Simulation summary

MgPdZn₂Ga (#63) by r²SCAN → real part of the dielectric function at 633 nm -7.1, ε″(633 nm) 26
Au2Bi3 (C2/c) by r2SCAN+rVV10 → average QTAIM charge of Au -0.62 e, average QTAIM charge of Bi 0.41 e
Al₀.₄₈Ge₀.₄Zr₀.₁₂O₁.₇₆ glass by r2SCAN+rVV10 (remark: a learned potential made the glass) → minimum thermal conductivity κ_min at 300 K from the Cahill model 1.2 W m⁻¹ K⁻¹, Cahill-Pohl minimum thermal conductivity at high temperature 1.4 W m⁻¹ K⁻¹, longitudinal sound velocity 6.13 km s⁻¹, vT 3.43 km s⁻¹
lead titanate (#12) by r2SCAN+rVV10 → hole effective mass along c 1.1 mₑ, mh* (∥ b) 3.2 mₑ, hole effective mass perpendicular to the bc plane 14 mₑ
cadmium orthogermanate (#12) by HISS+SOC → computed band-gap energy 2.99 eV [lab value: Cd2GeO4 (Pnma): band gap = 3.15 eV (powder, photoelectrolysis spectra)]
Sc2Ga3Al (P63/mmc) by r²SCAN → number of 3p electrons per aluminum atom in filled states 2.2, mean energy of the filled aluminum 3p states measured from the Fermi level -3.87 eV
La₃IrPt₂ (#12) by r²SCAN → unscreened Drude plasma energy 4.29 eV, minimum Drude plasma frequency over polarization directions 3.45 eV, lowest plasmon energy 10.37 eV, solar energy absorption of an opaque layer 50 %, visible light transmittance of a 10 nm film 42 %, hyperbolic spectral bandwidth Δ(ħω) 0.00 eV
TmMoO₄F (#12), Cl_O, Wyckoff 4i, x = 0.26, y = 0, z = 0.45, growth conditions giving the defect its lowest formation energy by r2SCAN with HSE06 band edges (remark: further charges may be stable) → formation energy with the Fermi level at midgap 1.07 eV
Na₂ZrTeS₂ (#12) by r2SCAN shifted to the HSE06 gap → computed optical absorption onset relative to Eg 0.37 eV, lowest photon energy with direct absorption coefficient α_dir ≥ 10 μm⁻¹ 2.50 eV, direct absorption coefficient at 589 nm 2.2 per μm, ideal solar cell efficiency for a 0.5 μm thick absorber with direct absorption only 17.0 %
SO3 (P21/c) by r2SCAN+rVV10 → convex hull distance ΔE_hull 0.0 meV atom⁻¹, atomization energy per atom 4.07 eV per atom, density 2.62 g/cc [lab value: density = 2.42 g/cm³ (asbestos-like form); SO3 (phase not stated): cohesive energy = 1480.8 kJ/mol (enthalpy of atomisation at 298.15 K)]
Na₂HfSi₂O₇ (#2) by r2SCAN shifted to the HSE06 gap → refractive index in the long-wavelength limit 1.66, ion-clamped dielectric constant 2.75, refractive index at a wavelength of 589 nm 1.68, static electronic birefringence 0.030, Δn(589 nm) 0.032, Abbe number Vd 59
Sc₄CuZn₂Al (#166) by r²SCAN → imaginary dielectric function ε2 (interband only) at 3 eV 12, imaginary dielectric function ε2 (interband only) at 5 eV 8.5
Hf₃Pd₄Bi₂Sb₂ (#121) by r2SCAN shifted to the HSE06 gap → refractive index at 589 nm (E ⊥ c) 5.15, nc(589 nm) 5.29
YCo₄Si₂ (#136) by r²SCAN → dNN(Co–Si) 2.35 Å, dNN(Y–Si) 2.81 Å
MgHgSe₂ (#166) by r²SCAN → εs 9.0
Ca₂Cu₃ZnP₄ (#115) by r²SCAN → average interband ε₂ between 800 and 2500 nm 6.1
TaFeRuGe (#216) by r²SCAN → computed band-gap energy 0.00 eV
AgZnF₅ (#15) by r2SCAN shifted to the HSE06 gap → refractive index in the long-wavelength limit 2.09, ion-clamped dielectric constant 4.37, refractive index at a wavelength of 589 nm 2.59, static electronic birefringence 0.742, Δn(589 nm) 1.806, lowest photon energy with direct absorption coefficient α_dir ≥ 1 μm⁻¹ 1.86 eV
CeCuGa3 (I4mm) by r²SCAN → DOS at the Fermi level 0.42 per eV per atom
Fe₃Ni₃Sb₄ (#8) by r2SCAN+rVV10 (remark: the magnetic order is undecided) → magnetic moment per atom 0.80 μB per atom
Rh₃CuZn₂, (010) slab, approximately 13 Å thick, {110} in cubic notation by r²SCAN → N(E) within ~0.2 eV of EF 1.139 states/eV per atom
BiNbO4 (Pnna), Nb 3d core level, reference: niobium, in space group 229 by r²SCAN → binding energy EB (E_VBM = 0) 204.58 eV, XPS chemical shift 2.28 eV, initial-state contribution to the core-level shift 0.61 eV, final-state contribution to the core-level shift 1.67 eV
Ba₂SiTe₂Se₂ (#11) by r2SCAN+rVV10 and r2SCAN → Frohlich coupling strength for holes 2.02, E_bind of the hole polaron 35 meV, polaron mass for holes 0.95 mₑ, average LO phonon energy 17 meV
Ca2Ti3O8 (C2/m), interstitial H by r2SCAN with HSE06 band edges (remark: further charges may be stable) → no-phonon line energy for hole trapping by the defect in charge state 0 3.73 eV, Franck–Condon relaxation energy on hole trapping by the 0 charge state 1.03 eV, average phonon energy for hole capture in charge state 0 70 meV, lower limit of the Huang-Rhys parameter for hole capture at q = 0 14.6, classical activation energy for non-radiative capture of a hole by the defect with charge 0 1.78 eV, luminescence band maximum for radiative capture of a hole by the defect with charge 0 2.71 eV
Tl₂TcBr₂Cl₄ (#139) by r2SCAN+rVV10 shifted to the HSE06 gap → refractive index in the long-wavelength limit 2.20, ion-clamped dielectric constant 4.84, refractive index at a wavelength of 589 nm 2.32, static electronic birefringence 0.038, Δn(589 nm) 0.064, Abbe number Vd 11
Mg₃ZrRh₃ (#65) by r²SCAN → V/N 17.6 Å^3/atom
As₈Ge₄₄Se₂₄Te₂₄ glass by r2SCAN+rVV10 (remark: a learned potential made the glass; this method failed its lab check; its conductivities tend to be low) → Allen-Feldman thermal conductivity at 100 K 0.159 W m⁻¹ K⁻¹, Allen-Feldman thermal conductivity at 150 K 0.168 W m⁻¹ K⁻¹, Allen-Feldman thermal conductivity at 200 K 0.172 W m⁻¹ K⁻¹, Allen-Feldman thermal conductivity at 250 K 0.174 W m⁻¹ K⁻¹, Allen-Feldman thermal conductivity at 400 K 0.176 W m⁻¹ K⁻¹, Allen-Feldman thermal conductivity at 500 K 0.177 W m⁻¹ K⁻¹
junction between AlₓGa₁₋ₓN (x = 0.625) and AlₓGa₁₋ₓN (x = 0.75) grown on GaN(0001) by HSE06 + spin-orbit coupling (remark: this method failed a lab check: barrier for holes) → ΔEv (Al₀.₆₂₅Ga₀.₃₇₅N relative to Al₀.₇₅Ga₀.₂₅N) 0.0613 eV
Ba₄SrCl₁₀ (#87) by r2SCAN+rVV10 → CBM effective mass 1.20 mₑ
CsSrBr3 (Pnma) by r2SCAN+rVV10 → ΔE(VB1–VB2) 0.00 eV
AgAuF4 (I4/mcm), (100) surface, ending in 2 F over AgAu, from the bulk band edges by r²SCAN → surface ionization potential 7.24 eV
BaPdGe₂Si (#107) by r²SCAN (remark: metallic, and in good metals electrons carry most of the heat) → κel at 300 K from the Wiedemann–Franz relation 34 W m⁻¹ K⁻¹, bulk-to-shear modulus ratio 1.91, longitudinal wave speed cL 4.55 km s⁻¹, speed of sound (transverse waves) 2.52 km s⁻¹, mean sound velocity vm 2.81 km s⁻¹, Debye temperature θD 303 K, lower limit of lattice thermal conductivity 0.70 W m⁻¹ K⁻¹